{"compound": "SnKAs", "space_group": "P63mc", "method": "PBEsol", "lowest optical phonon at the zone centre (negative if imaginary) [cm⁻¹]": 33.91, "mean linear thermal expansion coefficient at 300 K [10⁻⁶/K]": 17.43, "thermal expansion coefficient across the c axis at 300 K [10⁻⁶/K]": 10.62, "thermal expansion coefficient along the c axis at 300 K [10⁻⁶/K]": 31.06, "mean Grüneisen parameter at 300 K": 1.108, "heat capacity at constant pressure at 300 K [J/(mol K)]": 73.74}
{"compound": "OsV5Si2", "space_group": "P-4m2", "method": "PBEsol, harmonic", "ratio of the lowest phonon gap's upper edge to its lower (1 if there is no gap) by PBEsol": 1, "zero-point energy by PBEsol [meV per atom]": 49.6, "vibrational entropy at 298 K by PBEsol [J/(mol K)]": 175.2, "harmonic heat capacity at 298 K by PBEsol [J/(mol K)]": 172.8}
{"compound": "Rh3H8", "space_group": "Pm-3m", "method": "a learned potential, harmonic, on a structure that the potential relaxed and DFT didn't", "ratio of the lowest phonon gap's upper edge to its lower (1 if there is no gap) by a learned potential": 2.47, "zero-point energy by a learned potential [meV per atom]": 143.4, "vibrational entropy at 298 K by a learned potential [J/(mol K)]": 116}
{"compound": "rhombohedral perovskite NbKO3", "method": "PET-OMAD-S (machine-learned potential)", "mean linear thermal expansion coefficient at 300 K [10⁻⁶/K]": 4.002, "mean Grüneisen parameter at 300 K": 0.567, "heat capacity at constant pressure at 300 K [J/(mol K)]": 101.30, "entropy at 298.15 K [J/(mol K)]": 105.95, "observed": "NbKO3 (phase not stated): linear thermal expansion coefficient = 6 10⁻⁶/K (273 to 473 K, mean linear coefficient)"}
{"compound": "ordered AlSb0.75P0.25", "space_group": "P-43m", "method": "PET-OMAD-S (machine-learned potential)", "mean linear thermal expansion coefficient at 300 K [10⁻⁶/K]": 3.735, "mean Grüneisen parameter at 300 K": 0.463, "heat capacity at constant pressure at 300 K [J/(mol K)]": 44.80, "entropy at 298.15 K [J/(mol K)]": 61.00}
{"compound": "InNaTe", "space_group": "Cmcm", "method": "r2SCAN+rVV10, harmonic", "vibrational entropy at 298 K by r2SCAN [J/(mol K)]": 138.3, "lowest phonon among the waves that double the cell (negative if imaginary) by r2SCAN [cm⁻¹]": 18, "highest phonon at Γ without the LO shift by r2SCAN [cm⁻¹]": 203, "mean phonon frequency by r2SCAN [cm⁻¹]": 103, "zero-point energy by r2SCAN [meV per atom]": 19.1, "ratio of the lowest phonon gap's upper edge to its lower (1 if there is no gap) by r2SCAN": 1}
{"compound": "alpha-Pd3Nb", "method": "PBEsol", "entropy at 298.15 K [J/(mol K)]": 135.88}
{"compound": "CsAgCl2", "space_group": "I-4m2", "system": "temperature: 300", "method": "PET-OMAD, anharmonic (SCPH), at 300 K (on a structure that the potential relaxed and DFT didn't)", "volume at 300 K by SCPH in a learned potential [Å³ per atom]": 30.03, "vibrational entropy at 300 K by SCPH in a learned potential [J/(mol K)]": 193.6, "observed": "CsAgCl2 (Cmcm): volume = 29.84 Å³/atom (diffraction)"}
{"compound": "CrSi2", "space_group": "P6422", "method": "PBEsol", "entropy at 298.15 K [J/(mol K)]": 52.14, "observed": "standard entropy = 58.6 J/(mol K) (298 K)"}
{"compound": "VAgNa2Se4", "space_group": "I-42m", "system": "element: Na", "method": "a learned potential, harmonic, on a structure that the potential relaxed and DFT didn't", "ratio of the lowest phonon gap's upper edge to its lower (1 if there is no gap) by a learned potential": 1.21, "zero-point energy by a learned potential [meV per atom]": 25.4, "vibrational entropy at 298 K by a learned potential [J/(mol K)]": 332.0, "mean frequency of Na's vibrations by a learned potential [cm⁻¹]": 118, "root-mean-square displacement of Na along one axis at 298 K by a learned potential [Å]": 0.229}
{"compound": "Ti2LaLiO6", "space_group": "R3", "method": "a learned potential, harmonic, at constant volume, on a structure that the potential relaxed and DFT didn't", "harmonic heat capacity at 298 K by a learned potential [J/(mol K)]": 193}
{"compound": "YPtIn", "space_group": "P-62m", "method": "r2SCAN, quasi-harmonic to first order, at constant pressure, with the electrons' part, if any", "heat capacity at constant pressure at 300 K by r2SCAN [J/(mol K)]": 75.9}
{"compound": "orthorhombic PdGe", "method": "PBEsol, quasi-harmonic to first order, at constant pressure", "heat capacity at constant pressure at 300 K by PBEsol [J/(mol K)]": 49.0}
{"compound": "SrCO3", "space_group": "R3m", "method": "PET-MAD, harmonic (on a structure that the potential relaxed and DFT didn't)", "ratio of the lowest phonon gap's upper edge to its lower (1 if there is no gap) by a learned potential": 2.52, "zero-point energy by a learned potential [meV per atom]": 95.3, "vibrational entropy at 298 K by a learned potential [J/(mol K)]": 104.0, "harmonic heat capacity at 298 K by a learned potential [J/(mol K)]": 82.0, "observed": "SrCO3 (Pnma): heat capacity = 81.4 J/(mol K) (298 K); SrCO3 (orthorhombic, Pnma): standard entropy = 97.1 J/(mol K) (298 K)"}
{"compound": "AlAg2", "space_group": "Pnma", "method": "a learned potential, quasi-harmonic to first order, at constant pressure, on a structure that the potential relaxed and DFT didn't", "heat capacity at constant pressure at 300 K by a learned potential [J/(mol K)]": 74.4, "observed": "AlAg2 (P63/mmc): heat capacity = 75.3 J/(mol K) (298 K)"}
{"compound": "LaTiO3", "space_group": "Imma", "system": "double counting: following, kelvin: 600", "method": "PBEsol+DMFT at 600 K", "magnetic ions' share of the states at the poorer edge of the gap by DMFT, taken as 0 if there is no gap or a wide band sets it [%]": 0.0, "electronic heat capacity coefficient by DMFT [mJ/(mol K²)]": 15.0}
{"compound": "Sr2PbTiO6", "space_group": "P21/c", "method": "r2SCAN, harmonic, at constant volume", "harmonic heat capacity at 298 K by r2SCAN [J/(mol K)]": 207}
{"compound": "zincblende InP", "space_group": "F-43m", "method": "PBEsol", "mean linear thermal expansion coefficient at 300 K [10⁻⁶/K]": 4.507, "mean Grüneisen parameter at 300 K": 0.610, "heat capacity at constant pressure at 300 K [J/(mol K)]": 45.32, "entropy at 298.15 K [J/(mol K)]": 64.54, "observed": "linear thermal expansion coefficient = 4.5 10⁻⁶/K (cubic), Grüneisen parameter = 0.6 (high-temperature value, thermal expansion), heat capacity = 45.44 J/(mol K) (cubic), standard entropy = 59.8 J/(mol K) (298.15 K, evaluated compilation)"}
{"compound": "SrCa2NBi", "space_group": "P4/mmm", "method": "PET-OMAD-S (machine-learned potential)", "mean linear thermal expansion coefficient at 300 K [10⁻⁶/K]": 15.73, "mean Grüneisen parameter at 300 K": 1.565, "heat capacity at constant pressure at 300 K [J/(mol K)]": 118.40, "entropy at 298.15 K [J/(mol K)]": 176.40}
{"compound": "Ge19Sb4I4", "space_group": "P-43n", "system": "element: Sb", "method": "r2SCAN+rVV10, harmonic", "ratio of the lowest phonon gap's upper edge to its lower (1 if there is no gap) by r2SCAN": 1, "zero-point energy by r2SCAN [meV per atom]": 29.5, "vibrational entropy at 298 K by r2SCAN [J/(mol K)]": 980, "mean frequency of Sb's vibrations by r2SCAN [cm⁻¹]": 142, "mean force constant of Sb by r2SCAN [N/m]": 179, "root-mean-square displacement of Sb along one axis at 0 K by r2SCAN [Å]": 0.0363}
{"compound": "VFeP", "space_group": "Pnma", "method": "PBEsol, quasi-harmonic to first order, at constant pressure, with the electrons' part, if any", "heat capacity at constant pressure at 300 K by PBEsol [J/(mol K)]": 64.8}
{"compound": "wurtzite GaP", "space_group": "P63mc", "method": "PBEsol", "entropy at 298.15 K [J/(mol K)]": 52.86, "observed": "GaP (cubic, F-43m): standard entropy = 52.3 J/(mol K) (298 K)"}
{"compound": "hexagonal La2O2S", "system": "at 4 GPa", "method": "PBEsol", "entropy at 298.15 K [J/(mol K)]": 126.35}
{"compound": "Zn2CdS2Te", "space_group": "P3m1", "method": "PET-OMAD-S (machine-learned potential)", "lowest optical phonon at the zone centre (negative if imaginary) [cm⁻¹]": 42.16, "mean linear thermal expansion coefficient at 300 K [10⁻⁶/K]": 5.304, "thermal expansion coefficient across the c axis at 300 K [10⁻⁶/K]": 4.053, "thermal expansion coefficient along the c axis at 300 K [10⁻⁶/K]": 7.807, "mean Grüneisen parameter at 300 K": 0.580, "heat capacity at constant pressure at 300 K [J/(mol K)]": 140.58}